First-principles data

tetragonal LaCo2As2 (P4/nmm, No. 129) was studied in r²SCAN with spin–orbit coupling, where its magnetic polarization J (spin only) equals 0.14 T. As measured, LaCo2As2 (I4/mmm) has a net moment of 0.176 μB/atom (with 1.98 Co atoms per formula unit, at 10 K, from the magnetisation in a field, on a polycrystal).
rhombohedral RbK2VBr6 (R3, No. 146) was studied in r²SCAN with spin–orbit coupling, where its magnetic polarization J (spin only) equals 0.07 T.
CuCoMnO4 (P4122) was studied in r²SCAN with spin–orbit coupling, where its magnetic polarization J (spin only) equals 0.51 T.
tetragonal Sc2VInC (P4/mmm, No. 123) was studied in r²SCAN with spin–orbit coupling, where its magnetic polarization J (spin only) equals 0.25 T.
Y12Fe6Sn (Im-3) was studied in r²SCAN with spin–orbit coupling, where its magnetic polarization J (spin only) equals 0.22 T.
tetragonal Mg2VNi9 (P4/mmm, No. 123) was studied in r²SCAN with spin–orbit coupling, where its magnetic polarization J (spin only) equals 0.20 T.
Within r²SCAN with spin–orbit coupling, tetragonal Zr4MnZn3 (P4/mmm, No. 123) is found to have a magnetic polarization J (spin only) of 0.14 T.
orthorhombic TaMnIrPt (Pmmm, No. 47) was studied in r²SCAN with spin–orbit coupling, where its magnetic polarization J (spin only) equals 0.56 T.
Within r²SCAN with spin–orbit coupling, orthorhombic Mn4CoRu (Cmmm, No. 65) is found to have a magnetic polarization J (spin only) of 0.12 T.
Within r²SCAN with spin–orbit coupling, ZrCo4Au (F-43m) is found to have a magnetic polarization J (spin only) of 0.89 T.
Within r²SCAN with spin–orbit coupling, CrB-type MnB is found to have a magnetic polarization J (spin only) of 1.46 T. Experimentally, MnB (Cmcm) has a saturation moment per atom of 0.77 μB (10 K, vibrating-sample magnetometry).
Within r²SCAN with spin–orbit coupling, tetragonal GaCrTiO6 (P42nm, No. 102) is found to have a magnetic polarization J (spin only) of 0.13 T.
Within r²SCAN with spin–orbit coupling, tetragonal Ni9CuSb2 (P4/mmm, No. 123) is found to have a magnetic polarization J (spin only) of 0.12 T.
Within r²SCAN with spin–orbit coupling, triclinic K(O2)4 (P1, No. 1) is found to have a magnetic polarization J (spin only) of 0.25 T.
Within r²SCAN with spin–orbit coupling, cubic Mn2CrAl (Fm-3m, No. 225) is found to have a magnetic polarization J (spin only) of 0.88 T.
tetragonal Ag2MnAsS4 (I-4, No. 82) was studied in r²SCAN with spin–orbit coupling, where its magnetic polarization J (spin only) equals 0.26 T.